Computed values

| compound | space group | case | measured | theory | result |
|---|---|---|---|---|---|
| yttrium gold oxide (YAu$_{2}$O$_{4}$) | #88 | - | - | r2SCAN meta-GGA | theoretical smallest direct gap 0.65 eV |
| cristobalite-type GeO$_{2}$ | #92 | - | GeO2 (amorphous): optical gap = 5.63 eV; GeO2 (rutile, P42/mnm): band gap = 4.68 eV (10 K, optical absorption) | HSE06 hybrid DFT | theoretical smallest direct gap 5.45 eV; theoretical band gap with SOC 5.45 eV |
| barium bismuth oxide (Ba$_{2}$Bi$_{2}$O$_{7}$) | #74 | - | - | HSE06 hybrid DFT | theoretical smallest direct gap 1.74 eV |
| cesium lead neptunium chloride (CsPb$_{2}$NpCl$_{8}$) | #2 | - | - | r2SCAN+U | theoretical smallest direct gap 2.43 eV; theoretical band gap with SOC 1.60 eV |
| Rb2PbNiF6 | Fm-3m | - | - | HSE06 hybrid DFT | theoretical smallest direct gap 5.71 eV; theoretical band gap with SOC 5.11 eV |
| C$_{14}$H$_{22}$O$_{2}$ | #4 | - | - | HSE06 hybrid DFT | theoretical smallest direct gap 5.51 eV; theoretical band gap with SOC 5.50 eV |
| Hf$_{3}$Co$_{2}$Cu$_{2}$Bi$_{4}$ intermetallic | #115 | - | - | HSE06 hybrid DFT | theoretical smallest direct gap 0.15 eV |
| chalcopyrite AgInSe2 | I-42d | on the r2SCAN+rVV10 structure | band gap = 1.23 eV (approximate) | HSE06 with spin-orbit coupling | theoretical smallest direct gap 0.87 eV |